Task: estimate the derived from G₀W₀@r2SCAN result for orthorhombic Cs2P3 (space group Fmmm, no. 69) (start: r²SCAN).
Answer: distance of the one-shot GW band gap from 2.3 eV 0.25 eV

Task: estimate the PBEsol result for Y4NiCu3Si4 (space group P-6m2).
Answer: computed band-gap energy 0.00 eV

Q: What does HSE06 give for monoclinic RbSnS4 (space group P2_1/c, no. 14)?
A: The computed band-gap energy is 2.36 eV.
When RbSnS4 (β) is measured, the band gap is 2.14 eV (orthorhombic).

Task: estimate the VASP (PBE) result for Sn in Ag at 500 °C and +0.6 GPa (remark: positive pressure is hydrostatic tension).
Answer: vacancy-impurity binding energy EB 0.232 eV, impurity–vacancy exchange barrier 0.435 eV, solute relaxation volume Ω_rel 5.20 Å3 and log10 of the impurity diffusion coefficient in cm² s⁻¹ -9.756

Task: estimate the r2SCAN result for tetragonal CeMg2Ge2 (space group P4/mmm, no. 123).
Answer: density ρ 5.09 g/cm3, E_compound − E_competing phases 30 meV atom⁻¹, crystal binding energy relative to isolated atoms 3.60 eV per atom and density of states at the Fermi energy 0.55 per eV per atom

Task: estimate the r2SCAN+rVV10 result for tetragonal CdZnSe2 (space group P-4m2, no. 115).
Answer: density ρ 5.52 g/cm3 and crystal binding energy relative to isolated atoms 2.87 eV per atom

Task: estimate the HSE06 result for tetragonal MgTa2O6 (space group P4_2/mnm, no. 136).
Answer: computed lowest direct bandgap 4.48 eV
In experiments on it, the band gap is 4.28 eV (absorption edge in optical transmission).

Q: What does r2SCAN+rVV10 give for orthorhombic FeOF (space group Pmn2_1, no. 31)?
A: The density ρ is 4.66 g/cm3, the E_compound − E_competing phases is -2 meV atom⁻¹ and the crystal binding energy relative to isolated atoms is 5.03 eV per atom.
Experiment gives FeOF (rutile, P42/mnm) a density of 4.55 g/cm³ (single crystal, X-ray density, X-ray cell).

Q: What does isotropic Eliashberg theory in r2SCAN give for hexagonal YAlGe (space group P6_3/mmc, no. 194)?
A: The superconducting Tc within the isotropic approximation to Eliashberg theory is 0.0 K.

Task: estimate the GW (G₀W₀@PBE) result for LiF (space group Fm-3m) (at 6 GPa).
Answer: computed minimum vertical band gap 14.58 eV
Experimentally, LiF (Fm-3m) at ambient pressure has a band gap of 13.6 eV (direct).

Task: estimate the r2SCAN result for Sr2Ca3Ge3 (space group I4cm).
Answer: formation energy per atom -0.70 eV per atom

Q: What does HSE06 give for tetragonal Ba2ReO4 (space group I4/mmm, no. 139)?
A: The computed lowest direct bandgap is 2.68 eV and the density ρ is 8.04 g/cm3.

Q: What does TASK give for cubic BeTe (space group F-43m, no. 216) (+0.5% uniaxial strain along [111])?
A: The average electron effective mass is 0.35 m₀.

Task: estimate the PBE result for orthorhombic TiVO4 (space group Pmmm, no. 47) (-0.5% biaxial strain in the (001) plane).
Answer: first-shell Ti bond distance (max.) 2.010 Å and out-of-plane strain ε⊥ for the (001) orientation 0.182 %

Q: What does r2SCAN give for hexagonal IrAl3 (space group P6_3/mmc, no. 194)?
A: The N(E) within ~0.2 eV of EF is 0.205 states/eV per atom.

Q: What does r2SCAN give for trigonal Li2MgPd3 (space group P-3m1, no. 164)?
A: The density ρ is 6.74 g/cm3, the crystal binding energy relative to isolated atoms is 3.26 eV per atom and the density of states at the Fermi energy is 0.315 per eV per atom.